Computed values

SrZn₂N₂ (#164) was studied in PBEsol, where its lowest optical phonon at the zone centre (negative if imaginary) equals 129.2 cm⁻¹, its mean linear thermal expansion coefficient at 300 K equals 12.02 10⁻⁶/K, its thermal expansion coefficient across the c axis at 300 K equals 10.96 10⁻⁶/K, its thermal expansion coefficient along the c axis at 300 K equals 14.16 10⁻⁶/K, its mean Grüneisen parameter at 300 K equals 1.641 and its heat capacity at constant pressure at 300 K equals 108.95 J/(mol K).
Within PBEsol, GeO2 (I41/amd) is found to have a lowest optical phonon at the zone centre (negative if imaginary) of 191.8 cm⁻¹, a mean linear thermal expansion coefficient at 300 K of 4.526 10⁻⁶/K, a mean Grüneisen parameter at 300 K of 0.888, a heat capacity at constant pressure at 300 K of 52.98 J/(mol K) and an entropy at 298.15 K of 47.22 J/(mol K). Measurements on GeO2 (amorphous) find a linear thermal expansion coefficient of 6.3 10⁻⁶/K. Measurements on GeO2 (phase not stated) find a standard entropy of 55.3 J/(mol K) (298 K). Measurements on GeO2 (rutile, P42/mnm) find a Grüneisen parameter of 1.166 (293 K, thermal, from Hill average bulk modulus, ultrasonic pulse). Measurements on GeO2 (trigonal, C8 type, P3121) find a heat capacity of 52.09 J/(mol K) (298 K).
FeSi-type osmium monosilicide (OsSi) (#198) was studied in PBEsol, where its lowest optical phonon at the zone centre (negative if imaginary) equals 119.0 cm⁻¹, its mean linear thermal expansion coefficient at 300 K equals 4.367 10⁻⁶/K, its mean Grüneisen parameter at 300 K equals 1.149, its heat capacity at constant pressure at 300 K equals 43.28 J/(mol K) and its entropy at 298.15 K equals 50.60 J/(mol K).
K₂Pt (#225) was studied in PBEsol, where its lowest optical phonon at the zone centre (negative if imaginary) equals 93.15 cm⁻¹, its mean linear thermal expansion coefficient at 300 K equals 27.93 10⁻⁶/K, its mean Grüneisen parameter at 300 K equals 1.211, its heat capacity at constant pressure at 300 K equals 75.87 J/(mol K) and its entropy at 298.15 K equals 149.67 J/(mol K).
Within PET-OMAD-S (machine-learned potential), In₂AlN₃ (#164) is found to have a lowest optical phonon at the zone centre (negative if imaginary) of 114.0 cm⁻¹, a mean linear thermal expansion coefficient at 300 K of 12.35 10⁻⁶/K, a thermal expansion coefficient across the c axis at 300 K of 13.96 10⁻⁶/K, a thermal expansion coefficient along the c axis at 300 K of 9.117 10⁻⁶/K, a mean Grüneisen parameter at 300 K of 2.316 and a heat capacity at constant pressure at 300 K of 124.20 J/(mol K).
Within PET-OMAD-S (machine-learned potential), Heusler TiNi₂Sn (at 8 GPa) is found to have a lowest optical phonon at the zone centre (negative if imaginary) of 138.9 cm⁻¹, a mean linear thermal expansion coefficient at 300 K of 14.29 10⁻⁶/K, a mean Grüneisen parameter at 300 K of 2.840, a heat capacity at constant pressure at 300 K of 97.36 J/(mol K) and an entropy at 298.15 K of 138.64 J/(mol K). Experiment gives TiNi2Sn (cubic full Heusler, Fm-3m) at ambient pressure a linear thermal expansion coefficient of 13.3 10⁻⁶/K (295 K, dilatometry).
Within PBEsol, KLaO₂ (#166) is found to have a lowest optical phonon at the zone centre (negative if imaginary) of 88.81 cm⁻¹, a mean linear thermal expansion coefficient at 300 K of 14.22 10⁻⁶/K, a thermal expansion coefficient across the c axis at 300 K of 9.313 10⁻⁶/K, a thermal expansion coefficient along the c axis at 300 K of 24.05 10⁻⁶/K, a mean Grüneisen parameter at 300 K of 1.409 and a heat capacity at constant pressure at 300 K of 91.56 J/(mol K).
AlB2-type titanium diboride (TiB2) (#191) was studied in PBEsol, where its lowest optical phonon at the zone centre (negative if imaginary) equals 525.8 cm⁻¹, its mean linear thermal expansion coefficient at 300 K equals 4.649 10⁻⁶/K, its thermal expansion coefficient across the c axis at 300 K equals 3.498 10⁻⁶/K, its thermal expansion coefficient along the c axis at 300 K equals 6.951 10⁻⁶/K, its mean Grüneisen parameter at 300 K equals 1.278 and its heat capacity at constant pressure at 300 K equals 43.71 J/(mol K). Experiment gives it a linear thermal expansion coefficient of 8.1 10⁻⁶/K (commercial ceramic), a linear thermal expansion coefficient of 6.6 10⁻⁶/K (hexagonal, in the basal plane, 298 to 1273 K), a linear thermal expansion coefficient of 8.65 10⁻⁶/K (polycrystal, along c, 298 to 1023 K, high-temperature X-ray diffraction) and a heat capacity of 10.58 cal/(mol K) (298 K).
HgZnSe₂ (#160) was studied in PET-OMAD-S (machine-learned potential), where its lowest optical phonon at the zone centre (negative if imaginary) equals 31.31 cm⁻¹, its mean linear thermal expansion coefficient at 300 K equals 4.249 10⁻⁶/K, its mean Grüneisen parameter at 300 K equals 0.445, its heat capacity at constant pressure at 300 K equals 96.28 J/(mol K) and its entropy at 298.15 K equals 173.56 J/(mol K).
CdZn₂S₂Te (#156) was studied in PET-OMAD-S (machine-learned potential), where its lowest optical phonon at the zone centre (negative if imaginary) equals 42.16 cm⁻¹, its mean linear thermal expansion coefficient at 300 K equals 5.304 10⁻⁶/K, its thermal expansion coefficient across the c axis at 300 K equals 4.053 10⁻⁶/K, its thermal expansion coefficient along the c axis at 300 K equals 7.807 10⁻⁶/K, its mean Grüneisen parameter at 300 K equals 0.580 and its heat capacity at constant pressure at 300 K equals 140.58 J/(mol K).
Nowotny–Juza lithium zinc nitride (LiZnN) was studied in PBEsol, where its lowest optical phonon at the zone centre (negative if imaginary) equals 343.2 cm⁻¹, its mean linear thermal expansion coefficient at 300 K equals 13.26 10⁻⁶/K, its mean Grüneisen parameter at 300 K equals 1.530, its heat capacity at constant pressure at 300 K equals 58.17 J/(mol K) and its entropy at 298.15 K equals 53.67 J/(mol K).
yttrium monotelluride (YTe) (#187) was studied in PBEsol, where its lowest optical phonon at the zone centre (negative if imaginary) equals 161.1 cm⁻¹, its mean linear thermal expansion coefficient at 300 K equals 11.04 10⁻⁶/K, its thermal expansion coefficient across the c axis at 300 K equals 11.20 10⁻⁶/K, its thermal expansion coefficient along the c axis at 300 K equals 10.73 10⁻⁶/K, its mean Grüneisen parameter at 300 K equals 1.465 and its heat capacity at constant pressure at 300 K equals 50.72 J/(mol K).
LiRuIn₂ (#225) was studied in PBEsol, where its lowest optical phonon at the zone centre (negative if imaginary) equals 147.6 cm⁻¹, its mean linear thermal expansion coefficient at 300 K equals 13.34 10⁻⁶/K, its mean Grüneisen parameter at 300 K equals 1.868, its heat capacity at constant pressure at 300 K equals 95.80 J/(mol K) and its entropy at 298.15 K equals 137.00 J/(mol K).
calcium cyanamide (CaCN2) (#166) was studied in PBEsol, where its lowest optical phonon at the zone centre (negative if imaginary) equals 249.3 cm⁻¹, its mean linear thermal expansion coefficient at 300 K equals 9.143 10⁻⁶/K, its thermal expansion coefficient across the c axis at 300 K equals 13.48 10⁻⁶/K, its thermal expansion coefficient along the c axis at 300 K equals 0.467 10⁻⁶/K, its mean Grüneisen parameter at 300 K equals 0.959 and its heat capacity at constant pressure at 300 K equals 68.92 J/(mol K). As measured, it has a heat capacity of 83.2 J/(mol K) (F5_1, 298 K).
B₂AlN₃ (#156) was studied in PBEsol, where its lowest optical phonon at the zone centre (negative if imaginary) equals 233.6 cm⁻¹, its mean linear thermal expansion coefficient at 300 K equals 3.034 10⁻⁶/K, its thermal expansion coefficient across the c axis at 300 K equals 3.917 10⁻⁶/K, its thermal expansion coefficient along the c axis at 300 K equals 1.268 10⁻⁶/K, its mean Grüneisen parameter at 300 K equals 1.000 and its heat capacity at constant pressure at 300 K equals 69.72 J/(mol K).
palladinite (palladium oxide) (PdO) was studied in PBEsol, where its lowest optical phonon at the zone centre (negative if imaginary) equals 155.1 cm⁻¹, its mean linear thermal expansion coefficient at 300 K equals 5.327 10⁻⁶/K, its thermal expansion coefficient across the c axis at 300 K equals 4.927 10⁻⁶/K, its thermal expansion coefficient along the c axis at 300 K equals 6.126 10⁻⁶/K, its mean Grüneisen parameter at 300 K equals 1.067 and its heat capacity at constant pressure at 300 K equals 38.60 J/(mol K). In the lab, it shows a linear thermal expansion coefficient of 7.7 10⁻⁶/K (tetragonal, along c, 293 to 1023 K) and a heat capacity of 31.4 J/(mol K) (298 K).